Simulation summary

With r²SCAN, we obtain for Y2MoO6 (I41/acd) a conduction-band density-of-states effective mass of 5.2 mₑ, a conduction-band effective DOS at 300 K of 3e+20 cm^-3, an E<sub>CB2</sub> − E<sub>CB1</sub> of 0.00 eV, a hole effective mass m<sub>p</sub>* of 2.0 mₑ, an effective hole mass for density of states calculations of 8.9 mₑ and an effective density of states at the valence band edge at 300 K of 6.6e+20 cm^-3.

Calculations on the Sn (101)/Pt<sub>2</sub>Te<sub>3</sub> (0001) interface with r²SCAN+rVV10 yield a work of separation (WoS) of 0.561 J/m2, a shortest film–substrate distance of 3.23 Å and a ΔΦ (Sn relative to Pt<sub>2</sub>Te<sub>3</sub>) of -0.546 eV.

Calculations on amorphous Sn73Zn27 oxide with r²SCAN+rVV10 (remark: a learned potential made the glass) yield an electronic dielectric constant ε<sub>el</sub> of 4.31 and a static dielectric constant of 15.1.

Calculations on type-I clathrate K<sub>4</sub>Si<sub>23</sub> with r²SCAN yield an average volume per atom of 20 Å3/atom. Experimentally, it has a volume of 20.24 Å³/atom (diffraction).

With r²SCAN+rVV10, we obtain for C<sub>9</sub>H<sub>13</sub>Cl<sub>2</sub>CoNS<sub>2</sub> (P-1, no. 2) a Co quadrupolar coupling magnitude of 113 MHz and a highest pure quadrupole resonance frequency of cobalt of 22.3 MHz.

Calculations on NaAgBr<sub>4</sub> (P2<sub>1</sub>/c, no. 14) with r²SCAN+rVV10 yield an in-plane m<sub>e</sub>* of 1.4 mₑ, a conduction-band density-of-states effective mass of 1.3 mₑ, a conduction-band effective DOS at 300 K of 3.7e+19 cm^-3, an E<sub>CB2</sub> − E<sub>CB1</sub> of 0.49 eV, a hole effective mass m<sub>p</sub>* of 2.7 mₑ and an effective hole mass in the layer plane of 4.0 mₑ.

With r²SCAN, we obtain for the 193Ir Mössbauer spectrum of Hf<sub>2</sub>Ta<sub>2</sub>Ir (I4/mmm, no. 139) an Ir isomer shift relative to Ir metal of 1.27 mm/s.

With LDA, we obtain for ordered CsGaBr<sub>1.5</sub>Cl<sub>1.5</sub> (P1, no. 1) (remark: doubtful: it includes the strain energy of another functional's geometry) a mixing energy relative to CsGaCl<sub>3</sub> and CsGaBr<sub>3</sub> in the P-1 structure of 1.254 meV atom⁻¹.